compound & space group & system & method & remark & result & observed \\
\hline
barium bismuth oxyborate (BaBiBO4) & P21/m, No. 11 & - & r2SCAN meta-GGA & - & m*_DOS (electrons) 1.5 m0; effective density of states at the conduction band edge at 300 K 4.5e+19 cm^-3; ΔE to next CB 0.29 eV; effective mass of holes 3.2 m0; m*_DOS,h 5.5 m0; effective density of states in the valence band at 300 K 3.2e+20 cm^-3 & - \\
PtPd2Mg5 & Pbam, No. 55 & - & r2SCAN meta-GGA & - & Vzz(Pd) -2.15 ×10²¹ V/m²; asymmetry parameter η of the Pd EFG tensor 0.66; Pd quadrupolar coupling magnitude 34.2 MHz; highest nuclear quadrupole resonance frequency of palladium 9.58 MHz & - \\
GaInCdGeN4 & I-4, No. 82 & - & r2SCAN meta-GGA & - & bulk modulus 165 GPa & - \\
AlAsSiS & P3m1, No. 156 & (0001) plane strained biaxially by -1% & PET-OMAD-S+D3(BJ) (machine-learned potential) & - & energy difference ΔE with respect to the unstrained lattice 1.698 meV/atom; average in-plane stress (σxx + σyy)/2 (tensile > 0) -1.356 GPa & - \\
NbMnSr2O6 & I4/mmm, No. 139 & - & r2SCAN+U & - & energy above the convex hull 8 meV/atom; D_calc 5.53 g cm⁻³ & - \\
InY3As2Te2 & R-3m, No. 166 & - & r2SCAN meta-GGA & - & E_f -1.46 eV/atom & - \\
PrTeCl & P4/nmm, No. 129 & n-type carriers & HSE06 hybrid DFT & - & Seebeck coefficient at 600 K and a carrier concentration of 1e+18 cm⁻³ -462 μV/K; Seebeck coefficient at 600 K and a carrier concentration of 1e+19 cm⁻³ -268 μV/K; Seebeck coefficient at 600 K and a carrier concentration of 1e+20 cm⁻³ -102 μV/K & - \\
Cr3V3Ge2 & R32, No. 155 & (0001) plane strained biaxially by -1.6% & r2SCAN meta-GGA & - & average DOS within approximately ±0.2 eV of the Fermi level 0.455 states/eV per atom; energy difference ΔE with respect to the unstrained lattice 8.828 meV/atom; average in-plane stress (σxx + σyy)/2 (tensile > 0) -7.186 GPa & - \\
CrB-type niobium monoboride & - & - & r2SCAN meta-GGA & - & calculated electronic band gap 0.00 eV & band gap 0 eV (a metal, no gap) \\
ordered NaI0.25Cl0.75 & P2/c, No. 13 & - & r2SCAN+rVV10 & - & average Bader volume per Na atom 9.4 Å^3; average Bader volume per I atom 48.9 Å^3; average Bader volume per Cl atom 36.3 Å^3 & - \\
Zr4C3Bi2 & P-3m1, No. 164 & - & r2SCAN meta-GGA & - & E_f -0.84 eV/atom & - \\
ordered Mg0.625Hg0.375 & P63/mcm, No. 193 & - & r2SCAN meta-GGA & - & stiffness coefficient c11 91.2 GPa; stiffness coefficient c12 34.5 GPa; stiffness coefficient c13 24.2 GPa; stiffness coefficient c33 78.8 GPa; stiffness coefficient c44 23.2 GPa & - \\
cesium hexachlorouranate(IV) (Cs2UCl6) & P-3m1, No. 164 & - & r2SCAN+U & - & stiffness coefficient c11 27.0 GPa; stiffness coefficient c12 10.0 GPa; stiffness coefficient c13 7.9 GPa; stiffness coefficient c33 21.8 GPa; stiffness coefficient c44 5.6 GPa; stiffness coefficient c14 -0.4 GPa & - \\
IrCoZrSc & F-43m, No. 216 & - & r2SCAN meta-GGA & - & interband contribution to ε2 at 3 eV 16; interband contribution to ε2 at 5 eV 15 & - \\
Ca2Ir2O7 & Fd-3m & - & r2SCAN meta-GGA & - & Curie-Weiss temperature θCW 12 K & - \\
ordered In0.75Ga0.25P0.75As0.25 & Cm, No. 8 & (001) biaxial strain, ε∥ = +2.4%, ε⊥ = 0 & DFT (PBEsol) & - & lowest zone-center optical phonon frequency (negative if imaginary) 51.97 cm⁻¹ & - \\
V2TaAg2Se6 & C2/m, No. 12 & - & r2SCAN shifted to the HSE06 gap & - & static refractive index n(0) 3.83; electronic dielectric constant 14.7; refractive index n (λ = 589 nm) 3.04; birefringence Δn at long wavelengths 0.565; refractive-index anisotropy at 589 nm 0.549; direct-transition absorption onset at α = 1 × 10⁴ cm⁻¹ 0.92 eV & - \\
Pd12Sr & I4/mmm, No. 139 & - & r2SCAN meta-GGA & - & Pd 4d electron count per atom (filled states) 9.3; barycentre of the filled part of the Pd 4d band referenced to the Fermi energy -2.38 eV & - \\
CsCl-type RuV & - & - & optB88-vdW & - & volume 13.6 Å³/atom & volume 13.50 Å³/atom (diffraction) \\
C2H6N4Se2 & P21/c, No. 14 & (001) plane strained biaxially by +1.5% & PBEsol+D3(BJ) & - & calculated electronic band gap 1.28 eV & - \\
SnTlLiBr4 & P21/m, No. 11 & - & r2SCAN+rVV10 & - & average Li Bader charge 0.89 e; average Tl Bader charge 0.71 e; average Sn Bader charge 1.20 e; average Br Bader charge -0.70 e & - \\
PdPtS2 & Pmmm & - & HSE06 with spin–orbit coupling & - & 600 K conductivity-to-relaxation-time ratio (undoped) 0.00064 ×10¹⁸ per Ω m s; 900 K conductivity-to-relaxation-time ratio (undoped) 0.031 ×10¹⁸ per Ω m s & - \\
Ta2HfN & P4/nmm, No. 129 & - & PET-OMat-S (machine-learned potential) & - & lowest zone-center optical phonon frequency (negative if imaginary) 73.63 cm⁻¹ & - \\
amorphous Sn0.54Zn0.23Zr0.14W0.09O1.86 & - & - & r2SCAN+rVV10 & a learned potential made the glass & material density 6.26 g cm⁻³ & - \\